DFT results

r2SCAN gives LaMoO$_{4}$F (No. 14) a calculated minimum vertical gap between the valence and conduction bands of 4.46 eV.
HSE06 gives K$_{3}$Np$_{2}$ZrS$_{6}$ (No. 12) a calculated minimum vertical gap between the valence and conduction bands of 0.34 eV.
HSE06 gives Sc$_{2}$Te$_{3}$ (No. 70) a calculated minimum vertical gap between the valence and conduction bands of 0.60 eV, a calculated band gap including spin-orbit coupling of 0.25 eV and a calculated smallest direct gap including spin–orbit coupling (SOC) of 0.25 eV.
GW (G0W0 from r2SCAN) predicts that Na$_{3}$WO$_{4}$Cl (No. 129) has a calculated minimum vertical gap between the valence and conduction bands of 7.73 eV, a Z factor at the valence band edge of 0.78, a quasi-particle pole strength at the conduction band bottom of 0.86, a calculated band gap including spin-orbit coupling of 7.70 eV and a calculated smallest direct gap including spin–orbit coupling (SOC) of 7.72 eV.
HSE06 gives Ba$_{9}$Sc$_{2}$Si$_{6}$O$_{24}$ (No. 148) a calculated minimum vertical gap between the valence and conduction bands of 6.42 eV and a calculated band gap including spin-orbit coupling of 6.20 eV.
HSE06 gives NiHfO$_{3}$ (No. 161) a calculated minimum vertical gap between the valence and conduction bands of 5.29 eV, a crystallographic density D$_{x}$ of 8.44 g/cm^3 and a formation energy ΔE$_{cp}$ relative to the most competing phases of 48 meV per atom.
GW (G0W0 from r2SCAN) predicts that PtS (P42/mmc) has a calculated minimum vertical gap between the valence and conduction bands of 1.46 eV, a Z factor at the valence band edge of 0.75, a quasi-particle pole strength at the conduction band bottom of 0.78, a calculated band gap including spin-orbit coupling of 1.34 eV and a calculated smallest direct gap including spin–orbit coupling (SOC) of 1.37 eV. Experiment gives it an optical gap of 0.8 eV (tetragonal, B17, polycrystal) and a band gap of 0.64 eV (thermal gap).
HSE06 predicts that C$_{3}$H$_{10}$N$_{2}$O$_{5}$ (No. 33) has a calculated minimum vertical gap between the valence and conduction bands of 5.83 eV and a calculated band gap including spin-orbit coupling of 5.82 eV.
HSE06 predicts that C$_{9}$H$_{8}$N$_{2}$ (No. 7) has a calculated minimum vertical gap between the valence and conduction bands of 4.04 eV and a calculated band gap including spin-orbit coupling of 4.04 eV.
r2SCAN+rVV10 predicts that tetragonal KHF$_{2}$ has a calculated minimum vertical gap between the valence and conduction bands of 8.07 eV.
HSE06 gives Zn$_{5}$Fe$_{5}$GaGeS$_{16}$ (No. 1) a calculated minimum vertical gap between the valence and conduction bands of 1.17 eV.
HSE06 predicts that Pm$_{2}$Hf$_{2}$O$_{7}$ (No. 227) (remark: 4f levels left out) has a calculated minimum vertical gap between the valence and conduction bands of 5.37 eV, a calculated band gap including spin-orbit coupling of 5.28 eV and a calculated smallest direct gap including spin–orbit coupling (SOC) of 5.28 eV.
HSE06 gives BaCaHfZrO$_{6}$ (No. 216) a calculated minimum vertical gap between the valence and conduction bands of 4.99 eV, a calculated band gap including spin-orbit coupling of 4.95 eV and a calculated smallest direct gap including spin–orbit coupling (SOC) of 4.95 eV.
r2SCAN+rVV10 predicts that Na$_{2}$AgSnCl$_{8}$ (No. 2) has a calculated minimum vertical gap between the valence and conduction bands of 0.68 eV and a calculated band gap including spin-orbit coupling of 0.64 eV.
HSE06 predicts that WNCl$_{3}$ (No. 2) has a calculated minimum vertical gap between the valence and conduction bands of 2.83 eV, a calculated band gap including spin-orbit coupling of 2.76 eV and a calculated smallest direct gap including spin–orbit coupling (SOC) of 2.81 eV.
HSE06 predicts that PuZrF$_{6}$ (No. 225) has a calculated minimum vertical gap between the valence and conduction bands of 0.66 eV.
r2SCAN gives Y$_{3}$BeCrS$_{7}$ (No. 173) a calculated minimum vertical gap between the valence and conduction bands of 1.48 eV.
HSE06 gives K2PbCl2F2 (I4/mmm) a calculated minimum vertical gap between the valence and conduction bands of 4.37 eV, a calculated band gap including spin-orbit coupling of 3.44 eV and a calculated smallest direct gap including spin–orbit coupling (SOC) of 3.44 eV.
HSE06 predicts that Zn$_{2}$GaCr$_{3}$Te$_{8}$ (No. 166) has a calculated minimum vertical gap between the valence and conduction bands of 0.09 eV.
HSE06 predicts that monoclinic Li₄HfIrO₆ (#5) has a calculated minimum vertical gap between the valence and conduction bands of 1.62 eV.
HSE06 gives CsAcTiO$_{4}$ (No. 11) a calculated minimum vertical gap between the valence and conduction bands of 5.71 eV, a calculated band gap including spin-orbit coupling of 5.53 eV and a calculated smallest direct gap including spin–orbit coupling (SOC) of 5.71 eV.
HSE06 gives KAg$_{3}$Cd(CN)$_{6}$ (No. 149) a calculated minimum vertical gap between the valence and conduction bands of 3.56 eV and a calculated band gap including spin-orbit coupling of 3.52 eV.
r2SCAN+rVV10 predicts that ZnMn$_{2}$SiS$_{5}$ (No. 5) has a calculated minimum vertical gap between the valence and conduction bands of 2.64 eV.
HSE06 predicts that Cr$_{2}$S$_{3}$ (No. 2) has a calculated minimum vertical gap between the valence and conduction bands of 1.73 eV. When Cr2S3 (R-3) is measured, the band gap is 0.98 eV (powder, UV-Vis absorption).
HSE06 gives CuV$_{5}$O$_{12}$ (No. 5) a calculated minimum vertical gap between the valence and conduction bands of 1.27 eV.
HSE06 gives TlPbO2Br (P21/m) a calculated minimum vertical gap between the valence and conduction bands of 2.09 eV, a calculated band gap including spin-orbit coupling of 1.96 eV and a calculated smallest direct gap including spin–orbit coupling (SOC) of 2.07 eV.
r2SCAN+rVV10 gives TlAg$_{2}$LaCl$_{6}$ (No. 146) a calculated minimum vertical gap between the valence and conduction bands of 3.01 eV and a calculated band gap including spin-orbit coupling of 2.96 eV.
HSE06 predicts that C8H16CuN4O2 (P-1) has a calculated minimum vertical gap between the valence and conduction bands of 3.57 eV.
HSE06 gives MgSe$_{2}$ (No. 58) a calculated minimum vertical gap between the valence and conduction bands of 2.18 eV and a calculated band gap including spin-orbit coupling of 2.01 eV.
HSE06 gives Ba$_{2}$Cu$_{3}$VS$_{6}$ (No. 15) a calculated minimum vertical gap between the valence and conduction bands of 1.66 eV and a calculated band gap including spin-orbit coupling of 1.55 eV.
HSE06 predicts that Sr$_{8}$As$_{5}$Br (No. 82) has a calculated minimum vertical gap between the valence and conduction bands of 1.88 eV and a calculated band gap including spin-orbit coupling of 1.80 eV.
HSE06 predicts that h-BN-type MgO has a calculated minimum vertical gap between the valence and conduction bands of 5.05 eV and a calculated band gap including spin-orbit coupling of 5.05 eV. Experiment gives MgO (magnesia, Fm-3m) a band gap of 7.8 eV. Experiment gives MgO (phase not stated) a band gap of 7.8 eV (bulk value, approximate).